{"compound": "B2 Ca1 Rh3", "space_group": "P6/mmm, no. 191", "method": "r2SCAN", "resistivity at 300 K [μΩ cm]": 9.3}
{"compound": "β-tin", "space_group": "I4₁/amd, no. 141", "method": "PBEsol", "resistivity at 300 K [μΩ cm]": 9.9, "expt.": "resistivity 11.5 μΩ cm (polycrystal, 273 K, handbook value)"}
{"compound": "NbW2Si6", "space_group": "C222", "method": "PBEsol", "resistivity at 300 K [μΩ cm]": 33.0}
{"compound": "Nb1 Ta4", "space_group": "I4/mmm, no. 139", "method": "r2SCAN", "resistivity at 300 K [μΩ cm]": 17.5}
{"compound": "AgCu2Pt", "space_group": "Ama2", "method": "PBEsol", "resistivity at 300 K [μΩ cm]": 3.8}
{"compound": "Sc3AsS2", "space_group": "Immm", "method": "r2SCAN", "resistivity at 300 K [μΩ cm]": 22.0}
{"compound": "Cu3Sn4", "space_group": "R-3m", "method": "r2SCAN", "resistivity at 300 K [μΩ cm]": 8.9}
{"compound": "Al1 Mo3 Zr2", "space_group": "R3̄m, no. 166", "method": "PBEsol", "resistivity at 300 K [μΩ cm]": 22.6}
{"compound": "Fe5B2", "space_group": "Cmmm", "method": "PBEsol", "resistivity at 300 K [μΩ cm]": 17.0}
{"compound": "Pt5 Si1 Tl1", "space_group": "P4/mmm, no. 123", "method": "PBEsol+SOC", "resistivity at 300 K [μΩ cm]": 27.0}
{"compound": "Y2Sc6C", "space_group": "Fm-3m", "system": "on the lattice of Y2Sc6O", "method": "PBEsol", "resistivity at 300 K [μΩ cm]": 92.7}
{"compound": "Al1 Cu4 Y1", "space_group": "F4̄3m, no. 216", "method": "PBEsol", "remark": "doubtful", "resistivity at 300 K [μΩ cm]": 47.7}
{"compound": "As1 Si1 Ta1", "space_group": "P4/nmm, no. 129", "method": "PBEsol", "resistivity at 300 K [μΩ cm]": 37.5, "expt.": "As1 Si1 Ta1 (P4/nmm): resistivity 154 μΩ cm (nanostructure, 255 nm, 300 K, four-terminal resistance)"}
{"compound": "C15 Laves phase BaPd2", "space_group": "Fd-3m", "method": "r2SCAN", "resistivity at 300 K [μΩ cm]": 37.0}
{"compound": "Ru3 W1", "space_group": "Pmm2, no. 25", "method": "r2SCAN", "resistivity at 300 K [μΩ cm]": 16.8}
{"compound": "Mg1 Si4 Sr1", "space_group": "P6/mmm, no. 191", "method": "PBEsol", "resistivity at 300 K [μΩ cm]": 20.8}